S (C2221) was studied in rev-vdW-DF2, where its average volume per atom equals 24.1 A^3/atom. Measurements on S (Fddd) find a volume of 25.52 Å³/atom (diffraction).
ordered Ba₀.₅Sr₀.₅W₀.₅Mo₀.₅O₄ (I-4) was studied in BEEF-vdW, where its lowest optical phonon frequency at Γ (imaginary shown as negative) equals 77.36 1/cm.
Within r²SCAN+U+rVV10, the (10-10) surface of MoO3 (P63/m) is found to have an E_vac − E_VBM of 8.36 eV. In experiments on MoO3 (Pnma), the surface ionisation energy is 9.5 eV.
ScTa5C4 (C2/m) was studied in r2SCAN, where its avg. Bader charge (Sc) equals 1.67 e, its avg. Bader charge (Ta) equals 1.28 e and its avg. Bader charge (C) equals -2.01 e.
Within r2SCAN, ordered Sn₀.₂Si₀.₈ (I-4m2) (on the lattice of GeSi4) is found to have a mean nearest-neighbor separation of 2.342 Å and a mean Sn-site bond distance (CN = 4) of 2.477 Å.
Within r²SCAN+rVV10, WTa₂Te₄Se₂ (P3m1) is found to have a density of states at the Fermi level of 0.28 per eV per atom.
Electrons in Be5Te3Se2 (I-4m2) was studied in HSE06 with spin–orbit coupling, where its (S²σ/τ)_max at T = 300 K equals 6.5 ×10¹⁰ W/(m K² s), its (S²σ/τ)_max at T = 600 K equals 19 ×10¹⁰ W/(m K² s) and its (S²σ/τ)_max at T = 900 K equals 36 ×10¹⁰ W/(m K² s).
CB electrons in ordered BeGeAs₁.₅P₀.₅ (C2) was studied in HSE06 with spin–orbit coupling, where its thermopower S with 1e+18 carriers/cm³ at 900 K equals -610 μV K⁻¹, its thermopower S with 1e+19 carriers/cm³ at 900 K equals -415 μV K⁻¹, its thermopower S with 1e+20 carriers/cm³ at 900 K equals -233 μV K⁻¹ and its thermopower S with 1e+21 carriers/cm³ at 900 K equals -118 μV K⁻¹.
Within r²SCAN with HSE06 band edges, O on N's site in orthorhombic ZnGeN2 (Pna21) (site 4a at 0.1 0.14 0.39) is found to have a charge-state transition level (+/0) referenced to the VBM of 3.22 eV and a charge-state transition level (+/0) under the CBM of 0.03 eV.
IrRhB (Fdd2) was studied in r2SCAN, where its net magnetization equals 0.09 μB per atom.
Within r2SCAN, InRuO4 (P2/c) is found to have a mean atomic spin moment of ruthenium including its induced spin density of 2.76 μ_B.
HfInPd₂ (P4/mmm) was studied in r²SCAN-L, where its D(E) averaged from about 0.2 eV below to about 0.2 eV above EF equals 0.502 states/eV per atom and its average vF equals 4.246 10⁵ m/s.